First-principles data

Within BLYP, tetragonal CeSn in I41/amd, no. 141 is found to have a theoretical electronic band gap of 0.00 eV.

orthorhombic Hg2CdSeS2 in Cmc21, no. 36 was studied in HSE06, where its theoretical electronic band gap equals 0.83 eV.

Bi2TeSI2 in Pm was studied in HSE06, where its theoretical electronic band gap equals 1.89 eV.

tetragonal Mn2FeNi2CoAl2 in P-4m2, no. 115 (on the lattice of Mn2FeIr2CoAl2) was studied in TM, where its theoretical electronic band gap equals 0.00 eV.

Within HSE06, rhombohedral SrEuTe2 in R-3m, no. 166 is found to have a theoretical electronic band gap of 1.41 eV.

Within r2SCAN50, monoclinic YAlPAs in Cc, no. 9 (remark: doubtful) is found to have a theoretical electronic band gap of 2.36 eV.

rhombohedral Ba6AsP3 in R3, no. 146 was studied in HSE06, where its theoretical electronic band gap equals 1.43 eV.

Measurements on SrSnO3 (Pnma) find an optical gap of 3.88 eV (298 K, direct allowed transition, undoped, UV-visible absorption). Within HSE06, orthorhombic strontium stannate in Imma, no. 74 is found to have a theoretical electronic band gap of 3.47 eV.

orthorhombic CaRh2Al10 in Cmcm, no. 63 was studied in r²SCAN, where its theoretical electronic band gap equals 0.00 eV.

Experimentally, N2 (Pa-3) has an optical gap of 8.5 eV (film, 6 K, VUV absorption). Within HSE06+D3, monoclinic nitrogen in P21, no. 4 is found to have a theoretical electronic band gap of 9.41 eV.

Ta3VMn4Co8 in Pm-3m was studied in optB86b-vdW, where its theoretical electronic band gap equals 0.00 eV.

Within r²SCAN, the (110) cubic BeCu surface in Pm-3m, no. 221 (20.7 Å film) is found to have a theoretical electronic band gap of 0.00 eV.

rhombohedral CdTh5Se4 in R-3m, no. 166 was studied in HSE06, where its theoretical electronic band gap equals 0.00 eV.

Within r²SCAN, tetragonal Ca2TiGeO6 in P4/mmm, no. 123 is found to have a theoretical electronic band gap of 3.03 eV.

Within HISS, hexagonal V2CSb in P63/mmc, no. 194 is found to have a theoretical electronic band gap of 0.00 eV.

Within LDA, tetragonal VCu in P4/mmm, no. 123 (on the lattice of VRh) is found to have a theoretical electronic band gap of 0.00 eV.